First-principles data

Crystal & Symmetry & Case & Functional & Volume per atom [Å³ per atom] & expt. \\
\hline
Pt2AlGaGe2 & P-4m2 & - & HSE06 & 17.5 & - \\
Mg$_3$HgS$_4$ & P$\bar{4}$3m & at 2 GPa & PBEsol & 22.5 & - \\
TmB18C3 & Imma & - & r2SCAN & 7.5 & - \\
Fr$_2$SCl$_6$ & Fm$\bar{3}$m & - & r²SCAN+rVV10 & 30.3 & - \\
Al$_3$N$_2$As & P3m1 & - & PBEsol & 13.8 & - \\
palladium(IV) fluoride & P2/c & - & r²SCAN+rVV10 & 13.1 & PdF4 (Fdd2): volume = 12.57 Å³/atom (diffraction) \\
Tutton's salt Rb$_2$Cr(SO$_4$)$_2$·6H$_2$O & - & - & r²SCAN+U & 11.3 & volume = 11.11 Å³/atom (100 K, diffraction) \\
Zr$_5$Si & R32 & - & r²SCAN+D3(BJ)-ATM & 21.1 & - \\